formula; symmetry; system; method; remark; result; lab value
BaCa2Au2; No. 139; -; GGA-PBEsol; -; average volume per atom 29.9 Å³ per atom; -
Er5Si3C; P63/mcm; -; r²SCAN; -; "reflectance at 450 nm 43 %; reflectance at 550 nm 45 %; reflectance at 633 nm 42 %; reflectance at 650 nm 41 %"; -
MgHfZr; No. 11; 2 + 2 superlattice; HSE; -; theoretical band gap Eg 0.00 eV; -
SrFeF5; No. 14; (0 0 1)-oriented surface, F-terminated, with F and F beneath; r²SCAN+U; -; perpendicular relaxation of the outermost fluorine atoms away from the slab's central plane -0.14 Å; -
Cu5PdS4; No. 59; -; r²SCAN; -; "Im ε_inter at ħω = 0.5 eV 38; Im ε_inter at ħω = 0.75 eV 25; Im ε_inter at ħω = 1 eV 20; Im ε_inter at ħω = 1.25 eV 18; Im ε_inter at ħω = 1.5 eV 8.7; Im ε_inter at ħω = 2 eV 4.2"; -
D019 MoCo3; P63/mmc; Ni substituting for Mo, 1 in 6; r²SCAN; doubtful; "electronic density of states near the Fermi level (within about 0.4 eV) 0.836 states/eV per atom; spin polarization around the Fermi energy -25.81 %; total magnetic moment per cell 15.72 μB; maximum site-projected spin moment 1.235 μB"; -
NiMnCr2O6; No. 146; -; r²SCAN+U; -; elastic stiffness constant C15 -0.2 GPa; -
face-centered cubic Rh(111)/trigonal CaZn2P2(0001); -; -; r²SCAN+rVV10; this method failed a lab check: work of separation; interfacial work of separation 2.39 J/m^2; -
TiTaC2; P42/mmc; -; G₀W₀@r²SCAN; -; "G0W0 quasiparticle lifetime of electrons 2 eV above the Fermi level 6.6 fs; inelastic mean free path (IMFP) of 2 eV electrons from G₀W₀ 2.6 nm; inelastic mean free path (IMFP) of 5 eV electrons from G₀W₀ 0.9 nm; G0W0 hole lifetime at 2 eV 16.2 fs; G0W0 hole inelastic mean free path at 2 eV 11.0 nm"; -
sulvanite copper niobium sulfide; -; S_i, in the growth that favours it most; r²SCAN with HSE06 band edges; -; "E_form at the VBM (q = 0) 1.24 eV; E_form at the VBM (q = -2) 6.80 eV"; -
Ba2Cd2O2TeSe; No. 156; at 300 K; r²SCAN+rVV10; -; "lattice thermal conductivity 2.7 W/mK; phonon thermal conductivity of the isotopically pure crystal 2.8 W/mK; lattice thermal conductivity at a grain size of 100 nm 1.9 W/mK; thermal diffusivity due to phonons 1.9 mm²/s; CV 1.47 MJ/(m³ K); specific-heat-weighted anharmonic phonon linewidth in percent of frequency 1.8"; -
La3Rh2(CN)2N; No. 139; -; r²SCAN; -; "modulus of rigidity 75.4 GPa; modulus of elasticity in tension 197 GPa; lateral contraction ratio ν 0.31; mass per unit volume 7.85 g/cm3; modulus of hydrostatic compression 168 GPa; universal elastic anisotropy (AU) 1.2"; -
ordered CdTe0.75Se0.25; No. 25; -; r²SCAN+rVV10; -; "energy above the hull (EAH) 8 meV per atom; crystal binding energy relative to isolated atoms 2.50 eV/atom; mass per unit volume 5.74 g/cm3; SOC-corrected formation energy -0.555 eV/atom"; -
2H-tungsten diselenide; No. 194; (O_Se + N_Se) complex; HSE; -; "complex binding energy (N_Se (q = 0) + O_Se (q = 0) → (N_Se-O_Se) (q = 0), isolated defects minus complex) 0.03 eV; complex binding energy (N_Se (q = -1) + O_Se (q = 0) → (N_Se-O_Se) (q = -1), isolated defects minus complex) 0.18 eV"; -
CaIrO3; R-3; -; r²SCAN; -; theoretical band gap Eg 0.00 eV; CaIrO3 (post-perovskite, Cmcm): band gap 0.34 eV (resistivity)
Pb3Zn3(TeO6)(PO4)2; P321; holes; r²SCAN + SOC; The holes are so heavy that they may hop rather than move in bands, which the calculation assumes; "S at carrier concentration 1e+18 cm⁻³ and T = 900 K 838 μV K⁻¹; S at carrier concentration 1e+19 cm⁻³ and T = 900 K 640 μV K⁻¹; S at carrier concentration 1e+20 cm⁻³ and T = 900 K 441 μV K⁻¹; S at carrier concentration 1e+21 cm⁻³ and T = 900 K 244 μV K⁻¹"; -
wurtzite-stannite Cu2ZnSiS4(010)/tetragonal BaTe2(100); -; -; r²SCAN+rVV10; -; "interfacial work of separation 0.450 J/m^2; d_min (film–substrate) 2.53 Å; interface dipole 0.0198 eV"; -
ZrVW2; P4/mmm; -; r²SCAN; -; intrinsic resistivity at 300 K 27.7 micro-ohm cm; -
gamma-InSe; R3m; -; r²SCAN+rVV10; -; "conduction-band density-of-states effective mass 0.12 m₀; NC (300 K) 1.1e+18 per cm³; CB1–CB2 separation 1.64 eV; effective hole mass 0.30 m₀; mdh* 0.67 m₀; hole effective density of states (Nv) at 300 K 1.4e+19 per cm³"; hole mass 0.73 m_e (3-layer polytype, in the basal plane, photoluminescence of acceptor levels)
HgBeSe2; I-42d; -; HSE06 + SOC; -; intrinsic conductivity per unit relaxation time (σ/τ) at T = 900 K 7.7e-05 ×10¹⁸ per Ω m s; -
ordered Hf0.5Ti0.5Fe2; No. 164; -; r²SCAN; -; "principal EFG component Vzz at the Hf site 1.28 ×10²¹ V/m²; asymmetry parameter η of the Hf EFG tensor 0.00; Hf quadrupolar coupling constant CQ (absolute value) 104 MHz; max. NQR freq. (Hf) 22.4 MHz; principal EFG component Vzz at the Ti site -0.55 ×10²¹ V/m²; asymmetry parameter η of the Ti EFG tensor 0.00"; -
HfO2 (hafnium oxide); No. 29; -; r²SCAN; -; "root-mean-square displacement of Hf along one axis at 0 K 0.026 Å; root-mean-square displacement of O along one axis at 0 K 0.051 Å"; -
NbNiB4; No. 65; on the lattice of ZrNiB4; HISS; -; theoretical band gap Eg 0.00 eV; -
Fe2P-type Pd2Si(10-10)/zircon GdVO4(100); -; -; r²SCAN+rVV10; -; "d_min (film–substrate) 1.71 Å; interface dipole 0.223 eV"; -